Simulation summary

akimotoite (MgSiO3) [R-3] / G0W0 with the Bethe-Salpeter equation (from r2SCAN) (remark: estimated for the indirect exciton, with the direct one at 9.24 eV) / calculated G0W0+BSE optical gap: 9.13 eV; vs experimental value: MgSiO3 (enstatite, Pbca): band gap 8.8 eV (300 K, normal-incidence specular reflectance)
PbSb2O6-type SrSb2O6 [P-31m] / G0W0 with the Bethe-Salpeter equation (from r2SCAN) (remark: estimated for the indirect exciton, with the direct one at 5.36 eV) / calculated G0W0+BSE optical gap: 5.10 eV; vs experimental value: band gap 5.0 eV (powder, optical)